First-principles data

ZnGa [R-3m]; HSE06; volume 16.6 Å³/atom
BiCoO5P [No. 14]; r²SCAN+U; volume 12.8 Å³/atom; vs experiment: volume 12.71 Å³/atom (293 K, diffraction)
Ge3NiPt2Zr3 [No. 156], -1% biaxial strain in the (11-20) plane; HSE06; volume 18.3 Å³/atom
BiMoO6Y [No. 163]; r²SCAN; volume 14.0 Å³/atom
As2B5P2Sb [No. 160]; PBEsol; volume 13.6 Å³/atom
HgIn2S4 [No. 82]; r²SCAN+rVV10; volume 25.4 Å³/atom; vs experiment: HgIn2S4 (Fd-3m): volume 22.57 Å³/atom (diffraction)
Ni5Sc [No. 216]; PET-OMAD-S (machine-learned potential); volume 11.9 Å³/atom; vs experiment: Ni5Sc (P6/mmm): volume 12.34 Å³/atom (diffraction)
Ca2MnO6Te [No. 225]; PBEsol (remark: not the ground state); volume 12.3 Å³/atom